crystal  space group  system  functional  remark  result  measured
La2Pd4Ge3As  P4mm  (103) surface  r2SCAN  -  surface energy 0.96 J/m^2  -
CrTiCN(110) slab  P4mm  t_film = 10.4 Å  PBEsol  doubtful  magnetic moment 0.16 μ_B/atom  -
FePa6Cl15  I4/mmm  -  r²SCAN+U+rVV10  -  magnetic moment 0.00 μ_B/atom  -
Ag2Al2Te3S(101) slab  C2  -  r²SCAN+rVV10  -  surface energy 0.47 J/m^2  -
Sr2PdAl3  P63/mmc  -  r2SCAN  -  avg. Bader vol. (Sr) 19.2 Å³; avg. Bader vol. (Pd) 30.1 Å³; avg. Bader vol. (Al) 22.2 Å³  -
Ti4AlC3  P63/mmc  -  r2SCAN  -  electric field gradient (EFG) V_zz at aluminum nuclei -4.29 ×10²¹ V/m²; asymmetry parameter η of the Al EFG tensor 0.00; Al quadrupolar coupling magnitude 15.2 MHz; maximum aluminum nuclear quadrupole resonance (NQR) frequency 4.56 MHz  -
film of monoclinic TaS3(10-1) on rhombohedral CdCl2(0001)  -  -  r²SCAN+rVV10  this method failed a lab check: work of separation  work of separation W_sep 0.20 J/m^2  -
HfSeS  P21/m  -  r²SCAN+rVV10  -  energy above hull (E_hull) 2 meV per atom; atomization energy per atom 5.83 eV atom⁻¹; D_calc 6.69 g/cm³; ΔH_f (incl. SOC) -1.672 eV atom⁻¹  -
AuAsTe  Pca21  -  r²SCAN with spin–orbit coupling  The undoped crystal's own electrons and holes change the coefficient by 10 μV/K or more up to 10¹⁸ per cm³ at 600 K and up to 10¹⁹ at 900 K, and the second set's often at heavier doping and lower temperature too. Those values, of which some even have their sign reversed, hang on the gap, and on giving electrons and holes the same relaxation time. r2SCAN usually makes a gap too narrow. HSE06 gives these bands a gap of 0.72 eV  undoped Seebeck coefficient at 300 K in the density-of-states scattering model -560 uV/K; undoped Seebeck coefficient at 600 K in the density-of-states scattering model -342 uV/K; undoped Seebeck coefficient at 900 K in the density-of-states scattering model -226 uV/K  -
film of rock-salt TmN(100) on wurtz-stannite Cu2HgSiSe4(110)  -  -  r²SCAN+rVV10  -  work of separation W_sep 0.728 J/m^2; shortest nearest-neighbor distance across the interface 1.96 Å; dipole-induced potential shift at the interface -1.45 eV  -
Cs2NbO3F  I4mm  fixed Rb2NbO3F cell  HSEsol  -  theoretical E_g 2.95 eV  -
AgTeSe3  C2/m  -  r²SCAN+rVV10  -  electric field gradient (EFG) V_zz at silver nuclei 12.5 ×10²¹ V/m²; asymmetry parameter η of the Ag EFG tensor 0.81; electric field gradient (EFG) V_zz at tellurium nuclei -58.0 ×10²¹ V/m²; asymmetry parameter η of the Te EFG tensor 0.05  -
PtSi3P2  P1  B atom occupying a Si lattice site (B(Si)) (site 1 of 6), doped with 5.56% boron  r2SCAN  -  a 4.819 Å; cell length b 5.490 Å; lattice constant c 8.043 Å; mean dopant–neighbour distance over the 4 closest atoms 2.099 Å; per-atom volume change ΔV/V_0 -1.882 %  -
Cu2ZnSiSe4  Pmn21  P on Si's site  HSE06  -  ZPL (h⁺ capture at q = 0) 0.97 eV; structural relaxation energy after a defect of charge 0 captures a hole 0.38 eV; average vibrational quantum for hole capture by a center of charge 0 23 meV; lower bound on the HR factor for hole capture at charge 0 16.6; crossing-point barrier for nonradiative multiphonon hole capture by the center in charge state 0 0.24 eV; peak emission energy E_em for hole capture at charge 0 (if radiative) 0.59 eV  -
Zn4O(AsO4)2  P21/c  interstitial O (O(i))  r²SCAN with HSE06 band edges  -  number of unpaired spins in charge state +1 1; number of unpaired spins in charge state 0 0.00; number of unpaired spins in charge state -1 1; number of unpaired spins in charge state -2 0.00  -
W7Mo4Cr  P1  -  r2SCAN  -  theoretical band-gap energy (incl. SOC) 0.00 eV  -
amorphous Al68Ti25Hf7 oxide  -  -  r²SCAN with HSE06's shift  a learned potential made the glass  theoretical Tauc bandgap E_g 4.253 eV; refractive index at a wavelength of 633 nm 1.906  -
Sr2Pd2Si  C2/c  -  r2SCAN  -  mean atomic volume 23.5 A^3/atom  -
Sr2GeO4  Ama2  -  PBEsol  -  total (electronic + ionic) dielectric constant 13.5  -
δ-AlO(OH)  Pmn21  -  r2SCAN  -  mean atomic volume 7.0 A^3/atom  volume = 7.05 Å³/atom (diffraction)
C28H34N4  P-1  -  r²SCAN with spin–orbit coupling  -  valence-band spin splitting 0.00 meV; VB spin-splitting coefficient α 0.00 eV Å; spin-orbit-induced spin splitting in the conduction band 0.00 meV; conduction-band spin-splitting coefficient α 0.00 eV Å  -
Pd7AgP2  I4/mmm  -  r2SCAN  -  mean atomic volume 15.3 A^3/atom  -
Cr3PdP4  Pm  -  r2SCAN  -  local magnetic moment on Pd 0.04 Bohr magnetons  -
La4GaSbN  Cmcm  -  r²SCAN+rVV10  -  average imaginary part of the interband relative permittivity (800–2500 nm) 24  -
CaIn2F8  C2/m  -  HSE06  -  theoretical E_g 6.04 eV  -
C16H13ClO3  P-1  -  r²SCAN+rVV10  -  energy above hull (E_hull) 232 meV per atom; atomization energy per atom 5.13 eV atom⁻¹; D_calc 1.50 g/cm³  -
PbMg2O4  Pbam  -  r2SCAN  with spin-orbit coupling  formation energy with respect to competing phases 84 meV per atom  -
GaZr4Se8  R-3m  -  r²SCAN+rVV10  -  C11 104 GPa; C12 17.2 GPa; C13 5.0 GPa; C33 33.9 GPa; C44 19.1 GPa; C14 -6.1 GPa  -
Pb4Bi2Te2Se5  R-3m  -  r²SCAN+rVV10  -  average QTAIM charge of Pb 0.94 e; average QTAIM charge of Bi 0.89 e; average QTAIM charge of Te -0.45 e; average QTAIM charge of Se -0.93 e  -
BaPdP2  Cmcm  -  r2SCAN  -  occupation n_5p per Ba atom 6.0; normalized first moment of the occupied Ba 5p projected density of states about E_F -13.08 eV; occupation n_4d per Pd atom 9.2; normalized first moment of the occupied Pd 4d projected density of states about E_F -3.56 eV; occupation n_3p per P atom 3.9; normalized first moment of the occupied P 3p projected density of states about E_F -3.19 eV  -
ZnBeSi2N4  Pmc21  -  a search for surface states (r²SCAN)  -  theoretical total extent of surface states into the band gap 0.30 eV; theoretical extent of occupied surface states into the band gap 0.18 eV; theoretical extension of empty surface states into the gap from the conduction band edge 0.12 eV  -
Ti3Ir2NiAl3  P-62m  +3% biaxial strain parallel to (0001)  MACE-MPA-0 (machine-learned potential)  -  mean atomic volume 15.3 A^3/atom  -